DFT results

Compound & Symmetry & Functional & Result & measured \\
\hline
BaPb2Se3 & Immm, orthorhombic & r2SCAN+rVV10 & mean atoms-in-molecules (AIM) charge on Ba 1.42 e; mean atoms-in-molecules (AIM) charge on Pb 0.95 e; mean atoms-in-molecules (AIM) charge on Se -1.11 e & - \\
B2Mg3O8Ti & Pmc21, orthorhombic & r2SCAN & computed Eg^dir 2.82 eV & - \\
Sn3Y5 & P63/mcm, hexagonal & BEEF-vdW, with its ensemble's spread & formation energy per atom -0.74 eV/atom & formation enthalpy = -582.4 kJ/mol (calorimetry) \\
AgGd3S7Sn & P63, hexagonal & r2SCAN & Gd spin moment magnitude (with SOC) 6.95 μB; total spin moment M_spin with spin–orbit coupling (SOC) 6.97 μB per formula unit & - \\